## titanite-type CaAlSiO4F, (110) facet, terminated by SiO over O, from the bulk band edges
HSE06 hybrid DFT results
surface EA: 3.1 eV

## hexagonal Nd2O3 (0001) on a rhombohedral Sr2NI (0001) substrate
r2SCAN+rVV10 results
work of separation (WoS): 0.43 J/m²
shortest interfacial contact distance: 3.34 Å
interfacial dipole energy: 0.10 eV

## TlCaVF6 (space group No. 74)
r2SCAN+U results
first-neighbor distance r(V–F): 1.91 Å
first-neighbor distance r(Ca–F): 2.20 Å
first-neighbor distance r(Tl–F): 2.83 Å

## ScV2Ga4 (space group No. 139)
AM05 results
remark: doubtful: it includes the strain energy of another functional's geometry
E_f: -0.5 eV/atom

## AuSe2Br (space group No. 8)
r2SCAN+rVV10 results
density of states at the Fermi level: 0.045 per eV per atom

## SrMg5Al2 (space group No. 71)
r2SCAN meta-GGA results
real part of the dielectric function at 633 nm: -12
dielectric loss factor ε″ at 633 nm wavelength: 32

## Yb2MgSe4 (space group No. 227)
HSE06 hybrid DFT results
highest Yb on-site moment magnitude within atom-centered spheres: 0.97 Bohr magnetons

## ZrNiGe (space group Pnma), +2% uniaxial strain along [100]
r2SCAN meta-GGA results
lattice parameter a: 6.691 Å
lattice constant b: 3.856 Å
cell parameter along the c axis: 7.300 Å
calculated density: 7.849 g/cm3
average nearest-neighbour interatomic distance: 2.522 Å
shortest bond length from Ni to its first coordination sphere: 2.401 Å
experiment: ZrNiGe (Pnma): a = 6.553, b = 3.883, c = 7.36 Å (quoted from experiment, on the paper's own axes)

## Cs2K2PuO6 (space group C2/m)
r2SCAN meta-GGA results
calculated direct band gap: 0.77 eV
calculated E_g^SOC: 0.46 eV

## LaYPd6 (space group P4/mmm)
r2SCAN meta-GGA results
E_f: -0.8 eV/atom

## Fr2SnS4 (space group No. 12)
r2SCAN+rVV10 results
smallest sulfur–sulfur separation d_min: 2.08 Å
first-neighbor distance r(Sn–S): 2.32 Å
first-neighbor distance r(Fr–S): 3.52 Å

## AgNiSbS3 (space group No. 19), Mn incorporated on the Ni sublattice (Mn_{Ni})
r2SCAN with HSE06 band edges results
remark: further charges may be stable
number of unpaired electrons in the +1 charge state: 4
number of unpaired electrons in the 0 charge state: 3

## (Ni0.125Mg0.875)2GeO4 (space group No. 227), random solid solution
HSE06 hybrid DFT results
calculated VBM–CBM gap: 4.5 eV

## AuRu(PO4)2 (space group No. 2)
r2SCAN meta-GGA results
logarithmic volume derivative of the magnetic moment: -0.03
inverse volume compressibility: 49.8 GPa

## MgIr (space group Cmmm)
r2SCAN meta-GGA results
unscreened plasma frequency: 4.19 eV
RMS Fermi velocity: 6.07 ×10⁵ m/s
λ × ρ_0: 18.4 ×10⁻¹⁶ Ω m²
smallest intraband plasma frequency: 3.23 eV
ω_p,max: 5.30 eV
resistivity–mean free path product along the best axis: 12.6 ×10⁻¹⁶ Ω m²

## TiRuAl2 (space group No. 216)
vdW-DF-cx results
E_f: -0.6 eV/atom

## RbPrCdSe3 (space group No. 63), (010) facet
r2SCAN+rVV10 results
remark: 4f levels left out
E_vac − E_VBM: 3.9 eV

## ordered Mg0.5Cd0.5GeP2 (space group No. 82)
r2SCAN meta-GGA results
F_vib(50 K): 44 meV/atom
F_vib(100 K): 41 meV/atom
F_vib(200 K): 26 meV/atom
F_vib(298 K): 2 meV/atom
F_vib(600 K): -111 meV/atom
F_vib(1000 K): -320 meV/atom

## CaRuCl6 (space group No. 12)
r2SCAN+rVV10 results
cell volume per atom: 29 Å3/atom

## CuNi(CN)4 (copper(II) tetracyanonickelate) (space group No. 63)
r2SCAN+rVV10 results
average vibrational frequency of the copper atoms: 203 1/cm
average vibrational frequency of the nickel atoms: 264 1/cm
average vibrational frequency of the carbon atoms: 716 1/cm
average vibrational frequency of the nitrogen atoms: 576 1/cm

## cubic BP (110) on an orthorhombic MgB4 (101) substrate
r2SCAN+rVV10 results
work of separation (WoS): 1.90 J/m²
shortest interfacial contact distance: 1.90 Å
interfacial dipole energy: 2.03 eV

## YPd3Bi3 (space group No. 129)
r2SCAN+rVV10 results
cell volume per atom: 23 Å3/atom

## ordered Cs0.25K0.25Rb0.5LiTe (space group No. 107), under biaxial strain of +0.75% in the (001) plane
PBEsol+D3(BJ) results
calculated VBM–CBM gap: 2.2 eV

## P (elemental phosphorus) (space group No. 166)
PBEsol+D3(BJ) results
remark: without LO-TO splitting
highest optical phonon frequency at Γ: 578 1/cm
experiment: P (orthorhombic A17 black phosphorus, Cmce): highest zone-centre phonon 467 cm⁻¹ (Raman)